We ran r²SCAN on intermetallic La3IrPt (#12) and found that its cell volume per atom is 31.1 A^3/atom.
We ran r²SCAN on intermetallic Co3PdAl4 (#123) and found that its interband contribution to ε2 at 0.5 eV is 59, its interband contribution to ε2 at 0.75 eV is 28, its interband contribution to ε2 at 1 eV is 20, its interband contribution to ε2 at 1.25 eV is 17, its interband contribution to ε2 at 1.5 eV is 14 and its interband contribution to ε2 at 2 eV is 13.
We ran r2SCAN+rVV10 on Hf4TiSe8Te2 (P3m1) and found that its cell volume per atom is 25.7 A^3/atom.
When CuTiSiP (#129) is calculated with r²SCAN, the L* is 76, the color coordinate a* is 0.00, the CIE b* is 1 and the chroma C* is 1.
When intermetallic YFe2Sn2 (#139) is calculated with PBEsol+DMFT, the theoretical Eg is 0.00 eV.
We ran r²SCAN on intermetallic TiNbVIr (#216) and found that its wavelength of the dip in R(λ) is 410 nm and its reflectance at the dip is 56 %.
When CdCuAgSiSe4 (#82) is calculated with PBEsol, the minimum optical phonon frequency ω_min at the Γ point (imaginary modes negative) is 32.88 1/cm.
When one strontium and one tungsten atom with their lattice sites swapped in scheelite WSrO4 (charge: 0) is calculated with r²SCAN (remark: ends as another defect, in which an exchanged atom lies far from the site that it was given), the E_f (close antisite pair) is 5.94 eV.
We ran r2SCAN with HSE06 band edges on Pr on Cs's site in CsOH·2H2O (Pca21) (site 4a at 0.08 0.06 0) (remark: further charges may be stable) and found that its no-phonon line energy for hole trapping by the defect in charge state 0 is 5.32 eV, its structural relaxation energy after a defect of charge 0 captures a hole is 0.89 eV, its mean phonon energy Eph for capture of a hole by the 0 charge state is 145 meV, its classical NMP hole-capture barrier (initial charge state 0) is 5.53 eV and its PL band maximum ħω_max for radiative capture of a VBM hole in charge state 0 is 4.43 eV.
When YIn2GeTe4 (P2/m) is calculated with r2SCAN+rVV10, the shear modulus is 23.6 GPa, the elastic modulus is 60.0 GPa, the Poisson coefficient is 0.27, the density is 6.16 g/cm^3, the K is 43.2 GPa and the AU is 1.5.
We ran SCAN+rVV10 on ordered ZnSn0.5Si0.5O3 (#146) (+3.6% biaxial strain in the (11-20) plane, other dimensions held) and found that its theoretical minimum vertical band gap is 2.003 eV.
We ran r2SCAN+rVV10 with HSE06 band edges on a film of orthorhombic Bi2Al4O9(100) on tetragonal AlInP2(112) [zincblende (110)] and found that its ΔEv (Bi2Al4O9 relative to AlInP2) is -2.38 eV and its ΔEc (Bi2Al4O9 relative to AlInP2) is -0.71 eV.
We ran r²SCAN on Cr3Ni2N (P4132) and found that its net magnetic moment μ is 0.00 μB per atom.
We ran AK13 on Zn5MgS4Se2 (#156) (at 1 GPa) and found that its electron effective mass is 0.30 m0.
We ran r²SCAN on Sc5Pb3 (P63/mcm) and found that its density is 7.24 g/cm^3.
When the manganese scandium sulfide MnSc2S4 (#227) is calculated with r2SCAN with spin–orbit coupling, the magnetocrystalline anisotropy constant is 0.038 MJ/m³ and the MAE is 0.035 meV per magnetic atom.
When intermetallic NbZn2Al (#123) is calculated with PBEsol, the minimum optical phonon frequency ω_min at the Γ point (imaginary modes negative) is 157.3 1/cm, the ρph(300 K) in the ab plane is 6.988 uOhm cm, the c-axis resistivity due to electron-phonon scattering at 300 K is 7.430 uOhm cm, the electron-phonon coupling constant λ is 0.135 and the conduction-electron mean free path at 300 K is 24.93 nm.
We ran r²SCAN on the barium calcium bismuth oxide Ba2CaBiO5 (#36) and found that its average Bader volume of Ba is 23.9 Å³, its average Bader volume of Ca is 12.3 Å³, its average Bader volume of Bi is 17.2 Å³ and its average Bader volume of O is 16.0 Å³.
When the tantalum palladium telluride Ta2PdTe5 (#63) is calculated with r2SCAN+rVV10, the electric field gradient Vzz at Pd is 2.40 ×10²¹ V/m², the Pd quadrupolar asymmetry parameter ηQ is 0.57, the modulus of the palladium nuclear quadrupole coupling e²Qq/h is 38.4 MHz, the highest nuclear quadrupole resonance frequency of palladium is 10.9 MHz, the electric field gradient Vzz at Ta is -8.91 ×10²¹ V/m² and the Ta quadrupolar asymmetry parameter ηQ is 0.31.
When Fm-3m Au(100) on Fm-3m BaSe(100) is calculated with r2SCAN+rVV10 (remark: this method failed a lab check: work of separation), the separation work is 0.954 J/m^2.
We ran SCAN on α-Ta5Si3 and found that its cell volume per atom is 15.6 A^3/atom. When it is measured, the volume is 15.76 Å³/atom (diffraction).
When the (211) face of intermetallic Nb3Ga2 (#127) (terminated by half a plane of Nb, with Nb and 2 Ga beneath) is calculated with r²SCAN, the vertical relaxation of surface niobium (negative towards the centre of the slab) is -0.48 Å.
We ran r²SCAN on Hf4TiN5 (I4/m) and found that its electric field gradient Vzz at Hf is -0.80 ×10²¹ V/m², its Hf quadrupolar asymmetry parameter ηQ is 0.56, its modulus of the hafnium nuclear quadrupole coupling e²Qq/h is 65.5 MHz, its highest nuclear quadrupole resonance frequency of hafnium is 13.6 MHz, its electric field gradient Vzz at Ti is 1.31 ×10²¹ V/m² and its Ti quadrupolar asymmetry parameter ηQ is 0.00.
When the (10-1) face of TcSbO2F8 (#14) (terminated by O (out of OF2), with O, F (out of OF2), Tc (out of TcF), 2 F, F, 2 F, F (out of TcF), OF (out of OF2), Sb, O, Sb, 2 F (out of OF2) and TcF beneath, from the bulk band edges) is calculated with HSE06, the surface ionization potential (IP) is 10.31 eV.